Computed values

formula  symmetry  system  theory  remark  result  expt.
K3Mn2S4  C2/c  -  r²SCAN+rVV10  -  D(E_F) 0.18 per eV per atom  -
La2SiO4Se  Pbcm  Al-for-Si substitution (Al_Si), at the defect's most favorable μ limit  r²SCAN with HSE06 band edges  -  formation energy with the Fermi level at midgap -1.05 eV  -
BaGeWO6  P-31c  -  r²SCAN shifted to the HSE06 gap  -  n(0) 1.97; electronic contribution to the dielectric constant 3.86; index of refraction at 589 nm 2.01; long-wavelength Δn 0.067; birefringence Δn at 589 nm 0.076; V_d 27  -
Ti2Ni2GeSb  I-42d  -  DFT (r2SCAN)  -  average Bader volume per Ti atom 10.8 Å3; average Bader volume per Ni atom 15.2 Å3; average Bader volume per Ge atom 19.9 Å3; average Bader volume per Sb atom 24.3 Å3  -
Cu2In2SeS3  C2  F-for-Se substitution (F_Se)  r²SCAN with HSE06 band edges  further charges may be stable  (+1/-1) level relative to the valence band maximum 1.03 eV; (+1/-1) level's depth below the conduction band minimum 0.05 eV  -
ZrTa2Ir2Ga2  R-3m  -  DFT (r2SCAN)  -  average Bader volume per Zr atom 15.7 Å3; average Bader volume per Ta atom 14.1 Å3; average Bader volume per Ir atom 24.5 Å3; average Bader volume per Ga atom 17.1 Å3  -
MgCd3Se4  P-43m  Li on Cd's site, in the growth that favours it most  r²SCAN+rVV10 with HSE06 band edges  further charges may be stable  formation energy with the Fermi level at midgap 0.43 eV  -
Pd2CrO6  P-1  -  r²SCAN+rVV10  -  μ_Cr 1.78 μB  -
W3MoSe4S4  P3m1  -  r²SCAN+rVV10  -  average Bader volume per W atom 13.6 Å3; average Bader volume per Mo atom 12.7 Å3; average Bader volume per Se atom 23.1 Å3; average Bader volume per S atom 21.5 Å3  -
Nb2TaVSi4Sb4  I4mm  -  DFT (r2SCAN)  -  ΔH_f -0.37 eV/atom  -
ZrTi2SSe5  P3m1  -  HSE06+D3(BJ)  -  ΔH_f -1.39 eV/atom  -
MoO(PO4)  Cc  -  r²SCAN+U  -  antiferromagnetic transition temperature 7.8 K; mean-field critical temperature 21 K; Weiss temperature -23 K; magnon bandwidth W 11 meV; maximum magnon velocity 5.6 km s⁻¹; lowest magnon velocity 1.9 km s⁻¹  MoO(PO4) (P4/n): Néel temperature = 16.2 K (by neutron diffraction, on a single crystal), Curie-Weiss temperature = -6 K (give or take 1, along c, from the magnetic susceptibility, on a single crystal)